Computed values

Formula & Symmetry & System & Theory & Remark & Result & measured \\
\hline
Fm-3m Au(111) on I4/mmm Sr2ZnN2(110) & - & - & r2SCAN+rVV10 & this method failed a lab check: work of separation & W_sep 1.28 J/m² & - \\
orthorhombic intermetallic YScCu₁₀ & Pmmm & - & DFT-r2SCAN & - & ε″ (interband, 3 eV) 9.9; ε″ (interband, 5 eV) 5.5 & - \\
YTiSi2O7 & C2 & - & r2SCAN+U & - & conduction-band effective mass normal to the (001) plane 22 m_e; electron effective mass along b 37 m_e; m_e* along a 39 m_e & - \\
tetragonal intermetallic Mg₄Ag₃ & I4/mmm & (101) face, terminated by Ag over Ag and Mg & DFT-r2SCAN & - & work function φ 3.89 eV & - \\
rhombohedral KZnP₃O₉ & R3 & - & DFT-r2SCAN & - & hull distance 0.0 meV per atom; cohesive energy 5.03 eV per atom; density ρ 2.72 g/cm3 & - \\
tetragonal strontium rhodium phosphide SrRh₂P₂ & I4/mmm & neutral Pᵢ, 25-atom cell, chemical potentials of the pure elements & optB86b-vdW & doubtful: it includes the strain energy of another functional's geometry & defect formation enthalpy ΔH_f 1.14 eV & - \\
orthorhombic intermetallic Cs₂RbTlBi₂ & Ibam & - & DFT-HSE06 & - & calculated E_g 0.58 eV & - \\
LaTi(PO4)2 & C2 & - & r2SCAN+U & - & electron effective mass m* 23.00 m_e & - \\
orthorhombic yttrium germanide YGe₃ & Cmcm & (150) face & DFT-PBEsol & - & surface energy σ 1.02 J/m² & - \\
rock-salt ZrN & Fm-3m & (100) surface, ending in ZrN over ZrN & DFT-r2SCAN & - & change in distance of the outermost Zr atoms from the slab midplane on relaxation -0.12 Å; change in distance of the outermost N atoms from the slab midplane on relaxation 0.05 Å & - \\
Sm2O3 & C2/m & - & DFT-PBE & - & lattice parameter a 14.394 Å; unit-cell edge length c 8.914 Å; beta 100.28 ° & a = 14.16, b = 3.621, c = 8.84 Å (powder X-ray diffraction, on the paper's own axes) \\
scrutinyite-type SnO₂ & - & temp. 600 K & DFT-r2SCAN & - & Λ_median of heat-carrying phonons 37 nm; median group velocity of heat-carrying phonons 3.3 km/s; κ-weighted median phonon relaxation time 10 ps & - \\
orthorhombic intermetallic LaMn₆Al₆ & Imm2 & - & DFT-r2SCAN & - & plasma energy 1.64 eV; root-mean-square Fermi velocity 1.79 ×10⁵ m/s; ρλ 36.8 ×10⁻¹⁶ Ω m²; lowest Drude plasma frequency 1.59 eV; maximum plasma frequency 1.70 eV; product of bulk resistivity and mean free path (ρ_0λ) along the optimal axis 33.7 ×10⁻¹⁶ Ω m² & - \\
Bi6UO12 & R-3 & - & DFT-r2SCAN & - & number of electrons in occupied 6s states per Bi atom 1.7; barycentre of the filled part of the Bi 6s band referenced to the valence band edge E_v -7.95 eV; number of electrons in occupied 6p states per Bi atom 1.3; barycentre of the filled part of the Bi 6p band referenced to the valence band edge E_v -3.33 eV; number of electrons in occupied 6d states per U atom 1.7; barycentre of the filled part of the U 6d band referenced to the valence band edge E_v -3.51 eV & - \\
monoclinic Pb₄S₂SeTe & Pm & - & HSE12s & - & calculated largest spacing between adjacent energy levels near the Fermi level 0.574 eV; calculated E_LUMO − E_HOMO 0.574 eV & - \\
orthorhombic ordered Sr₀.₅Ca₁.₅Ge & Pmc2₁ & - & r2SCAN shifted to the HSE06 gap & - & n(0) 3.56; high-frequency dielectric constant 12.7; RI at 589 nm 4.77; long-wavelength refractive-index anisotropy 0.073; birefringence (λ = 589 nm) 0.886; absorption threshold for vertical transitions at α = 1 μm⁻¹ 0.97 eV & - \\
rhombohedral BaSi(PO₄)₂ & R3̄m & - & DFT-r2SCAN & - & volume 12.9 Å³/atom & - \\
cubic intermetallic YCuAuIn & F4̄3m & - & DFT-r2SCAN & - & Y 4d contribution to N(E_F) in states per eV per Y atom 0.65; Cu 3d contribution to N(E_F) in states per eV per Cu atom 0.092; Au 5d contribution to N(E_F) in states per eV per Au atom 0.070; In 5s contribution to N(E_F) in states per eV per In atom 0.023; In 5p contribution to N(E_F) in states per eV per In atom 0.36 & - \\
Hg2Ge2AsP3 & C2 & - & HSE06 + spin-orbit coupling & - & lowest principal conductivity over scattering time at room temperature without doping 3.8e-05 ×10¹⁸ per Ω m s; lowest principal conductivity over scattering time at 600 K without doping 0.015 ×10¹⁸ per Ω m s; lowest principal conductivity over scattering time at 900 K without doping 0.15 ×10¹⁸ per Ω m s & - \\
monoclinic LaBi₂Sn₃O₆Br₃ & Cm & - & DFT-PBEsol & - & hole effective mass m_h* harmonically averaged over directions 1.128 m_e; mixing enthalpy with respect to Fmm2 LaSnO₂Br and Fmm2 BiSnO₂Br -3.642 meV per atom & - \\
TiMoGe & P4/nmm & - & DFT-HSE06 & - & volume 15.2 Å³/atom & - \\
DyCo2BC & I4mm & - & DFT-r2SCAN & - & volume 11.4 Å³/atom & - \\
ScMn2Al & P4mm & - & DFT-r2SCAN & - & volume 16.6 Å³/atom & - \\
a-Ca₀.₈Ti₀.₂O₁.₂ on 4H-SiC & - & - & r2SCAN with hybrid band edges & a learned potential made the glass & VBO (barrier for holes) 2.749 eV & - \\
BiOCl & - & 2D sheet & DFT-PBEsol & - & VBM depth below vacuum 7.31 eV & - \\
orthorhombic magnesium iron aluminum oxide MgFeAlO₄ & Imma & - & r2SCAN+U & - & ⟨q_Bader⟩(Mg) 1.75 e; ⟨q_Bader⟩(Fe) 1.86 e; ⟨q_Bader⟩(Al) 2.58 e; ⟨q_Bader⟩(O) -1.55 e & - \\
monoclinic intermetallic Co₅Pd₂Ni₅ & C2/m & -2% (010) biaxial strain & PET-OMat-S (machine-learned potential) & - & strain-induced change in total energy 7.444 meV per atom; avg. in-plane stress (+ = tension) -5.374 GPa & - \\
monoclinic PdSeO₃ & C2/m & Cuᵢ, μ_i fixed by the host's decomposition phases & r2SCAN+rVV10 with HSE06 band edges & further charges may be stable & defect formation energy at mid-gap 1.81 eV & - \\
trigonal magnesium europium arsenide Mg₂EuAs₂ & P3̄m1 & -0.5% (0001) biaxial strain & DFT (LDA) & - & density of states within about 0.2 eV of the Fermi energy 0.939 states/eV per atom; spin polarization ratio near the Fermi energy 97.81 %; largest atomic spin magnetic moment 6.739 μ_B & - \\
monoclinic gallium titanium fluoride Ga₂TiF₈ & C2/m & - & r2SCAN+U & without LO-TO splitting & highest phonon wavenumber at q = 0 (without LO–TO splitting) 612 1/cm & - \\
tetragonal platinum nickel aluminum germanide Pt₂Ni₄AlGe₅ & I4/mmm & - & DFT-PBEsol & without LO-TO splitting & highest phonon wavenumber at q = 0 (without LO–TO splitting) 294 1/cm & - \\
tetragonal intermetallic Nb₂Ga₃ & P4/m & - & DFT-r2SCAN & - & shear elastic modulus 59 GPa; Young's modulus 155 GPa & - \\